{"compound": "PrFe2Ge2", "space_group": "I4/mmm", "method": "r2SCAN meta-GGA", "mean Bader charge (Pr) [e]": 1.50, "mean Bader charge (Fe) [e]": 0.19, "mean Bader charge (Ge) [e]": -0.94}
{"compound": "Cu3TaSe3S", "space_group": "R3m", "method": "r2SCAN meta-GGA", "vibrational free energy (50 K) [meV/atom]": 30, "vibrational free energy (100 K) [meV/atom]": 25, "vibrational free energy (200 K) [meV/atom]": 5, "vibrational free energy (298 K) [meV/atom]": -27, "vibrational free energy (600 K) [meV/atom]": -166, "vibrational free energy (1000 K) [meV/atom]": -411}
{"compound": "Ba₂Ca₂BiSbN", "space_group": "I4mm", "method": "r2SCAN+rVV10", "electrons per atom (filled shells, Ba 5p)": 6.0, "band centre from the Fermi level (filled shells, Ba 5p) [eV]": -12.81, "electrons per atom (filled shells, Bi 6s)": 1.8, "band centre from the Fermi level (filled shells, Bi 6s) [eV]": -9.46, "electrons per atom (filled shells, Bi 6p)": 4.7, "band centre from the Fermi level (filled shells, Bi 6p) [eV]": -0.83}
{"compound": "Dy₃P₂Se", "space_group": "P3̄m1", "method": "r2SCAN meta-GGA", "remark": "4f moments left out", "net moment [μB per atom]": 0.00}
{"compound": "intermetallic Ba₄CaAl₅Sn", "space_group": "P6̄m2", "system": "Zn(Sn) defect, sublattice concentration 1/4", "method": "r2SCAN meta-GGA", "density of states within about 0.4 eV of the Fermi level [states/eV per atom]": 0.382}
{"compound": "Ba₄TiP₄ (barium titanium phosphide)", "space_group": "P4̄3n", "system": "at 300 kelvin", "method": "r2SCAN+rVV10", "cubic forces at classical thermal displacements percent of harmonic": 18, "four phonon percent of heat carrying phonons scattering": 5, "tunnelling percent of conductivity": 14}
{"compound": "CsNiCl3", "space_group": "P63/mmc", "method": "r2SCAN+U+rVV10", "nearest neighbours (Ni–Cl) [Å]": 2.42, "nearest neighbours (Cs–Cl) [Å]": 3.56}
{"compound": "intermetallic Mn₃Ga₄(101̄1) surface", "space_group": "R3̄m", "system": "d_slab = 3.5 Å", "method": "HSE06 hybrid DFT", "largest spin moment on one atom [μB]": 4.250}
{"compound": "a-Mg₀.₈Si₀.₂O₁.₀₃N₀.₁₁ on a 4H-SiC substrate", "method": "r2SCAN with hybrid band edges", "remark": "a learned potential made the glass", "hole barrier [eV]": 1.834}
{"compound": "Al₂Si₂O₇(111̄) surface", "space_group": "C2/c", "method": "r2SCAN meta-GGA", "surface semilocal electron affinity [eV]": 2.32, "surface semilocal ionisation energy [eV]": 8.40}
{"compound": "PbPdUO₆ (lead palladium uranium oxide)", "space_group": "P3̄1c", "method": "r2SCAN meta-GGA", "r2SCAN gap without the coupling [eV]": 1.37}
{"compound": "intermetallic Ca₃ScAl₈", "space_group": "P3m1", "method": "r2SCAN meta-GGA", "permittivity at 633 nm (ε1)": -0.79, "permittivity at 633 nm (ε2)": 20}
{"compound": "Li₂ZnBr₂I₂", "space_group": "P1", "method": "GGA-PBEsol", "computed smallest direct gap [eV]": 3.375}
{"compound": "Cs₂YbBrCl₃", "space_group": "Cmcm", "method": "r2SCAN+D4", "remark": "doubtful: it includes the strain energy of another functional's geometry", "energy relative to the Immm order [meV/atom]": -35.52}
{"compound": "KSrRhF₆ (potassium strontium rhodium fluoride)", "space_group": "P312", "system": "biaxially strained by +1.5% in the (112̄0) plane", "method": "r2SCAN+D3(BJ)-ATM", "computed smallest direct gap [eV]": 2.641}
{"compound": "monoclinic tetrathiafulvalene (C₆H₄S₄)", "system": "biaxially strained by +0.5% in the (001) plane", "method": "r2SCAN+D4", "volume [Å³ per atom]": 13.8, "expt.": "unstrained C6H4S4 (P21/c): volume = 14.38 Å³/atom (290 K, diffraction)"}
{"compound": "vacancy-ordered double perovskite rubidium hexachloroplatinate(IV)", "system": "biaxially strained by -0.5% in the (001) plane", "method": "vdW-DF2", "energy relative to the unstrained cell [meV/atom]": 0.130, "mean in-plane stress, positive in tension [GPa]": -0.153}
{"compound": "Ca₂ScGaSe₅ (calcium scandium gallium selenide)", "space_group": "Cmc2₁", "method": "r2SCAN + spin-orbit coupling", "valence split off energy [eV]": 0.31, "valence spin splitting [meV]": 0.00, "valence spin splitting coefficient α [eV Å]": 0.11, "conduction spin splitting [meV]": 0.00}
{"compound": "HfTiGe₄ (hafnium titanium germanide)", "space_group": "C2/m", "system": "(110) facet, d_slab = 5.9 Å", "method": "HSEsol", "work function [eV]": 4.13}
{"compound": "Mg₂AgInSe₄ (magnesium silver indium selenide)", "space_group": "I4̄2m", "method": "PET-OMAD-S (machine-learned potential)", "lowest optical phonon at the zone centre (negative if imaginary) [cm⁻¹]": 46.33, "mean lattice thermal conductivity at 300 K [W/(m K)]": 2.224, "lattice thermal conductivity across the c axis at 300 K [W/(m K)]": 2.351, "lattice thermal conductivity along the c axis at 300 K [W/(m K)]": 1.970, "mean lattice thermal conductivity at 300 K with a single isotope of each element [W/(m K)]": 2.247}
{"compound": "In₂PbFeCl₆ (indium lead iron chloride)", "space_group": "R3̄", "system": "-2.4% [112̄0] uniaxial strain", "method": "PBEsol+DMFT", "largest lasting moment of a d shell in the paramagnet [μB]": 3.833, "largest instantaneous moment of a d shell [μB]": 3.856}
{"compound": "CuAu-I ordered InGaAs₂", "system": "V(In)-Si(In) pair, long-range-ordered alloy", "method": "r2SCAN meta-GGA", "remark": "v_In can rearrange into a lower defect", "binding energy (positive if they attract) (Si_In(+1) + v_In(-1) → Si_In–v_In(0)) [eV]": 0.26, "binding energy (positive if they attract) (Si_In(+1) + v_In(-2) → Si_In–v_In(-1)) [eV]": 0.57}
{"compound": "Ag₆SbF₁₂(101̄1) surface", "space_group": "R3̄", "system": "terminated by F over F", "method": "r2SCAN meta-GGA", "work function [eV]": 7.27}
{"compound": "Cu₂HgSiSeS₃", "space_group": "Cm", "system": "electron carriers", "method": "HSE06 + spin-orbit coupling", "highest power factor over relaxation time (300 K) [×10¹⁰ W/(m K² s)]": 3.8, "highest power factor over relaxation time (600 K) [×10¹⁰ W/(m K² s)]": 14, "highest power factor over relaxation time (900 K) [×10¹⁰ W/(m K² s)]": 27}